Simulation summary

With an estimate of Ce³⁺'s light (r²SCAN+U ΔSCF and a learned potential's force constants, scaled to measurement), we obtain for Sr3AlHO4 (I4/mcm, No. 140) an estimated Ce³⁺ 5d→4f emission energy of 3.07 eV.